Q: What does PET-OMAD, anharmonic (SCPH), at 300 K (on a structure that the potential relaxed and DFT didn't) give for LiSbTe₂ (R3̄m) (temperature: 300)?
A: The equilibrium volume at 300 K (SCPH, MLIP) is 27.96 Å^3/atom and the MLP-based SCPH phonon entropy Sph at 300 K is 176.0 J/(mol K).

Task: estimate the PET-OMAD, anharmonic (SCPH), at 300 K (on a structure that the potential relaxed and DFT didn't) result for CsF (P6₃/mmc) (temperature: 300).
Answer: equilibrium volume at 300 K (SCPH, MLIP) 26.99 Å^3/atom and MLP-based SCPH phonon entropy Sph at 300 K 92.2 J/(mol K)
In the lab, CsF (Fm-3m) shows a volume of 27.11 Å³/atom (diffraction) and a standard entropy of 92.8 J/(mol K) (298 K).

Q: What does PET-OMat, anharmonic (SCPH), at 300 K, on a structure that the potential relaxed and DFT didn't give for Sr₂Ac₂N₃H (R3̄m) (temperature: 300)?
A: The equilibrium volume at 300 K (SCPH, MLIP) is 21.15 Å^3/atom and the MLP-based SCPH phonon entropy Sph at 300 K is 246.4 J/(mol K).

Task: estimate the PET-OMAD, anharmonic (SCPH), at 300 K (on a structure that the potential relaxed and DFT didn't) result for Pb₂SnGeTe₄ (R3̄m) (temperature: 300).
Answer: equilibrium volume at 300 K (SCPH, MLIP) 31.38 Å^3/atom and MLP-based SCPH phonon entropy Sph at 300 K 412.8 J/(mol K)